SnCaLiN in I4mm by r²SCAN → V/N 17 Å³/atom
Ti2I3Cl3 in Amm2 by r2SCAN+U+rVV10 → V/N 32 Å³/atom
Zn6As3Br2Cl in Pbam by r2SCAN+rVV10 → V/N 23 Å³/atom
ZnTa2 in Fmmm by SG4 → V/N 17 Å³/atom
Al2PdAg in Fm-3m by PBEsol → V/N 15 Å³/atom
C4H10Br2CuN10 in P-1, at 2 GPa by MACE-MPA-0+D3(BJ) (machine-learned potential) → V/N 11 Å³/atom; vs measured: C4H10Br2CuN10 (P-1) at ambient pressure: volume 11.06 Å³/atom (295 K, diffraction)
IrZrP in P-62m by r²SCAN → V/N 15 Å³/atom
Ce4Mn4SiGe3 in I4mm by SG4 → V/N 18 Å³/atom
CoFe3 in Pmmn by PBEsol (remark: doubtful) → V/N 10 Å³/atom
InCuAg2 in P3m1, under an applied pressure of 8 GPa by PET-MAD-S 1.6 (machine-learned potential) → V/N 16 Å³/atom
Cs2Hg3Zr2S8 in P-1 by PBEsol → V/N 28 Å³/atom
Al3Pt2Ba in C2/m by r²SCAN → V/N 21 Å³/atom
MnGe in C2/m by r²SCAN → V/N 16 Å³/atom
BaAuIn3 in I4mm by PET-MAD-S 1.6 (machine-learned potential) → V/N 28 Å³/atom
antiperovskite Sr3SnO in Pm-3m by r²SCAN → V/N 27 Å³/atom
RuSbP in Pmn21 by r²SCAN → V/N 18 Å³/atom